| Crystal | Symmetry | Functional | Result | measured |
|---|---|---|---|---|
| CsCl-type MgRh | - | PBEsol | theoretical density 7.21 g cm⁻³; electronic density of states at the Fermi level N(E_F) 0.57 per eV per atom | - |
| monoclinic Cs2TlSn2 | C2/c, #15 | PBE | theoretical density 4.51 g cm⁻³; energy above the convex hull of competing phases 21 meV/atom; cohesive energy 2.20 eV per atom | - |
| CaIrSi3 | I4mm | PBEsol | theoretical density 6.134 g cm⁻³; ⟨d_NN⟩ 2.497 Å; a-axis lattice constant 4.171 Å; cell parameter along the c axis 9.849 Å; average nearest-neighbor distance at the 17-coordinate Ca site 3.222 Å | a = 4.183, c = 9.873 Å (tetragonal, noncentrosymmetric CeRhSi3 type, 100 K, synchrotron powder XRD) |
| orthorhombic Li2CoRhO4 | Pmc2_1, #26 | r²SCAN+U | theoretical density 5.31 g cm⁻³; energy above the convex hull of competing phases 51 meV/atom | - |
| hexagonal Zr3N2S | P6_3/mmc, #194 | r²SCAN+rVV10 | theoretical density 6.73 g cm⁻³; cohesive energy 7.02 eV per atom; electronic density of states at the Fermi level N(E_F) 0.25 per eV per atom | - |
| trigonal Rb3GdF6 | P-3m1, #164 | r²SCAN+rVV10 | theoretical density 4.59 g cm⁻³; cohesive energy 4.75 eV per atom | - |
| triclinic Ta3Ru4Ir2B6 | P1, #1 | r2SCAN | theoretical density 13.66 g cm⁻³; cohesive energy 7.24 eV per atom; electronic density of states at the Fermi level N(E_F) 0.486 per eV per atom | - |
| rhombohedral ThPt5Sn | R-3m, #166 | r2SCAN | theoretical density 16.93 g cm⁻³; energy above the convex hull of competing phases 43 meV/atom; cohesive energy 6.21 eV per atom; electronic density of states at the Fermi level N(E_F) 0.37 per eV per atom | - |
| LiSrH2Cl | P4mm | r2SCAN | theoretical density 2.49 g cm⁻³; cohesive energy 3.07 eV per atom | - |
| orthorhombic K2Sn2BiAs | Pca2_1, #29 | r2SCAN | theoretical density 4.73 g cm⁻³; energy above the convex hull of competing phases 7 meV/atom; cohesive energy 2.65 eV per atom | - |
| rhombohedral KNi3TeO8 | R-3, #148 | r²SCAN+U | theoretical density 4.09 g cm⁻³; energy above the convex hull of competing phases 52 meV/atom | - |
| NaTlO | Cm | r²SCAN+rVV10 | theoretical density 7.13 g cm⁻³; energy above the convex hull of competing phases 7 meV/atom; cohesive energy 3.20 eV per atom | - |
| tetragonal AlMo3 | P4/mmm, #123 | PBEsol | theoretical density 8.628 g cm⁻³; ⟨d_NN⟩ 2.706 Å; a-axis lattice constant 3.244 Å; cell parameter along the c axis 5.757 Å; average nearest-neighbor distance at the 8-coordinate Al site 2.703 Å | AlMo3 (Pm-3n): density 8.619 g/cm³ (X-ray) |
| hexagonal SrHgO2 | P6_3/mcm, #193 | r2SCAN | theoretical density 7.19 g cm⁻³; energy above the convex hull of competing phases 127 meV/atom; cohesive energy 3.71 eV per atom | - |
| Zr2SeS2 | Immm | r2SCAN | theoretical density 5.02 g cm⁻³; energy above the convex hull of competing phases 58 meV/atom; cohesive energy 5.68 eV per atom; electronic density of states at the Fermi level N(E_F) 0.43 per eV per atom | - |
| CdCO3 | R3m | r2SCAN | theoretical density 5.21 g cm⁻³; energy above the convex hull of competing phases 151 meV/atom; cohesive energy 4.80 eV per atom | CdCO3 (calcite type (otavite), R-3c): density 5.0265 g/cm³ (299 K, X-ray diffraction) |
| BaC4O4 | I-4m2 | r2SCAN | theoretical density 2.90 g cm⁻³; energy above the convex hull of competing phases 416 meV/atom; cohesive energy 6.05 eV per atom | - |
| orthorhombic CsKTeSe2 | Cmc2_1, #36 | r2SCAN | theoretical density 4.15 g cm⁻³; cohesive energy 2.77 eV per atom | - |
| NaCeIO6 | P312 | r2SCAN | theoretical density 4.69 g cm⁻³; energy above the convex hull of competing phases 142 meV/atom; cohesive energy 4.23 eV per atom | - |
| tetragonal Ce2Ta5O9 | P4/mmm, #123 | PBE | theoretical density 10.55 g cm⁻³; energy above the convex hull of competing phases 204 meV/atom; cohesive energy 7.26 eV per atom; electronic density of states at the Fermi level N(E_F) 1.31 per eV per atom | - |
| trigonal Pb2(BO3)F | P3m1, #156 | PBEsol | theoretical density 6.93 g cm⁻³ | - |
| hexagonal Cr2VS3 | P6_3/mcm, #193 | r2SCAN | theoretical density 4.36 g cm⁻³; cohesive energy 4.42 eV per atom; electronic density of states at the Fermi level N(E_F) 0.40 per eV per atom | - |
| trigonal Ba2TiTaS6 | P-3m1, #164 | r²SCAN+rVV10 | theoretical density 5.02 g cm⁻³; energy above the convex hull of competing phases -28 meV/atom; cohesive energy 5.52 eV per atom; electronic density of states at the Fermi level N(E_F) 0.10 per eV per atom | - |
| trigonal SnSb2 | P-3m1, #164 | PBEsol | theoretical density 7.08 g cm⁻³; electronic density of states at the Fermi level N(E_F) 0.54 per eV per atom | - |
| rhombohedral Li4Ni3NbO8 | R-3m, #166 | r2SCAN | theoretical density 4.91 g cm⁻³; energy above the convex hull of competing phases 52 meV/atom; cohesive energy 5.03 eV per atom; electronic density of states at the Fermi level N(E_F) 0.23 per eV per atom | - |
| NbIBr3 | P-1 | r²SCAN+D4 | theoretical density 4.81 g cm⁻³; energy above the convex hull of competing phases 27 meV/atom | - |
| orthorhombic Ba3Al4Ge4 | Immm, #71 | r2SCAN | theoretical density 4.82 g cm⁻³; energy above the convex hull of competing phases 219 meV/atom; cohesive energy 3.59 eV per atom; electronic density of states at the Fermi level N(E_F) 0.41 per eV per atom | - |
| hexagonal Zn2GeMo2O8 | P6_3cm, #185 | r2SCAN | theoretical density 6.21 g cm⁻³; energy above the convex hull of competing phases 9 meV/atom; cohesive energy 5.05 eV per atom | - |
| tetragonal Rb3AuSiF6 | P4/mbm, #127 | r2SCAN | theoretical density 4.32 g cm⁻³; energy above the convex hull of competing phases 129 meV/atom; cohesive energy 4.19 eV per atom | - |
| orthorhombic BaZnSi2O6 | Pmmm, #47 | r2SCAN | theoretical density 6.01 g cm⁻³; cohesive energy 5.32 eV per atom | - |
| Ni4P3S5 | R3 | r2SCAN | theoretical density 4.67 g cm⁻³; energy above the convex hull of competing phases 54 meV/atom; cohesive energy 4.03 eV per atom; electronic density of states at the Fermi level N(E_F) 0.31 per eV per atom | - |
| orthorhombic BaZr2N2Se2 | Immm, #71 | r2SCAN | theoretical density 5.62 g cm⁻³; cohesive energy 6.00 eV per atom | - |